Calculated properties

## monoclinic Os₄Al₁₃ (001) surface (C2/m, no. 12), terminated by half a layer of Al over Al and Al
r²SCAN results
half the trace of the surface stress tensor (tensile positive): 1.6 N/m

## tetragonal Cd₃P₂
r²SCAN results
occupation n_4d per Cd atom: 10
cadmium 4d band centre (filled states only, valence band top at zero): -8.80 eV
occupation n_3p per P atom: 4.7
phosphorus 3p band centre (filled states only, valence band top at zero): -2.50 eV

## monoclinic Be₈Si₈BiSb₁₅ (C2, no. 5)
HSEsol results
calculated VBM–CBM gap: 0.83 eV

## cubic Li₁₆Cu₅Al₁₁ (I4̄3m, no. 217)
r²SCAN results
smallest principal plasma frequency ħω_p: 4.27 eV
middle principal plasma frequency normalised by the highest: 1
flat-surface solar absorptance: 30 %
visible light transmission (VLT) at 10 nm film thickness: 59 %
Q_LSP (−ε′/ε″) at 633 nm: 1.69
optical reflectivity at a wavelength of 633 nm: 68 %

## triclinic Li₂PaPuCl₈ (P1̄, no. 2)
r2SCAN+rVV10 results
average volume per atom: 27.3 Å3/atom

## BaZnSbH (P3m1)
r²SCAN results
convex hull distance ΔE_hull: 0.0 meV/atom
crystal binding energy relative to isolated atoms: 2.92 eV atom⁻¹
crystallographic density D_x: 5.74 g/cm³
formation energy per atom including spin-orbit coupling: -0.819 eV atom⁻¹

## Sn2TaNbS4 (P-6m2)
r²SCAN results
EFG tensor eigenvalue V_zz for Nb: -4.40 ×10²¹ V/m²
EFG asymmetry parameter η at the Nb site: 0.00
magnitude of the Nb quadrupole coupling constant: 34.0 MHz
max. NQR freq. (Nb): 5.67 MHz

## tetragonal La₂CoGaSb (P4/mmm, no. 123)
r2SCAN+rVV10 results
Fermi-level density of states: 0.42 per eV per atom

## orthorhombic Zr₄V₃WFe₄ (Amm2, no. 38)
r²SCAN results
occupation n_4d per Zr atom: 3.2
occupied Zr 4d band center relative to the Fermi level: -1.79 eV
occupation n_3d per V atom: 3.9
occupied V 3d band center relative to the Fermi level: -1.57 eV
occupation n_5d per W atom: 5.2
occupied W 5d band center relative to the Fermi level: -2.11 eV

## hexagonal WC (P-6m2), at 300 K
r²SCAN results
remark: metallic, and in good metals electrons carry most of the heat; the lattice part leaves out scattering by electrons, so may be too high
κ_e (Wiedemann–Franz, 300 K): 57 W/(m K)
lattice thermal conductivity along the a axis: 400 W/(m K)
b-axis lattice thermal conductivity: 400 W/(m K)
c-axis lattice thermal conductivity: 450 W/(m K)
expt.: thermal conductivity = 120 W/(m K) (293 K)

## orthorhombic W₃CrB₄ (Imm2, no. 44), +1.5% uniaxial strain parallel to [100]
r²SCAN results
a-axis lattice constant: 3.123 angstrom
lattice constant b: 3.078 angstrom
unit cell dimension c: 16.57 angstrom
crystallographic density D_x: 13.49 g/cm³
⟨d_NN⟩: 2.074 angstrom
shortest W–neighbor distance in the first coordination shell: 2.292 angstrom

## hexagonal GaS
r²SCAN results
⟨ε_∞⟩: 5.90
average static dielectric constant: 8.0
mean energy ⟨ħω⟩ of the polar phonon modes: 44 meV
mean energy of the phonon modes ⟨E_ph⟩: 28 meV
expt.: electronic permittivity = 5.3 (hexagonal, along c), static permittivity = 8.63 (average over crystal directions)